DFT results

formula; space group; system; functional; remark; calculated Eg [eV]; expt.
Li4DyEr3S8; #166; -; r2SCAN meta-GGA; 4f levels left out; 2.38; -
aluminum(III) oxide; #6; -; HSE06 hybrid DFT; -; 6.27; Al2O3 (phase not stated): band gap 9.0 eV (approximate)
Cs2Rb2Mg4Sb3As; I4mm; on the lattice of Cs2K2Mg4Sb3As; SCAN; -; 1.41; -
SnNbMoS6; #156; -; PBEsol+SOC; -; 0.00; -
caesium zirconium chloride; #164; +0.5% uniaxial deformation along [1-100]; MS1; -; 4.17; Cs2ZrCl6 (Fm-3m): optical gap 4.77 eV (nanostructure, UV-visible absorption onset)
Cs2Cd3Te4; Ibam; on the r2SCAN+rVV10 structure; r²SCANh; -; 2.70; band gap 2.45 eV (direct)
Rb2LaYTe4; #10; -; HSE06 hybrid DFT; -; 2.14; -
AuSeO4; #2; -; HSE06 hybrid DFT; -; 1.07; -
SrNiRuP2; I-4m2; -; HSE06 hybrid DFT; -; 0.00; -
SrAl2C2; P-3m1; +1% biaxial strain in the (0001) plane, other dimensions held; LAK; -; 0.88; -
Y8IrS3; P63mc; -; r²SCAN+rVV10; -; 0.00; -
KRaEuWO6; #216; -; HSE06 hybrid DFT; -; 3.19; -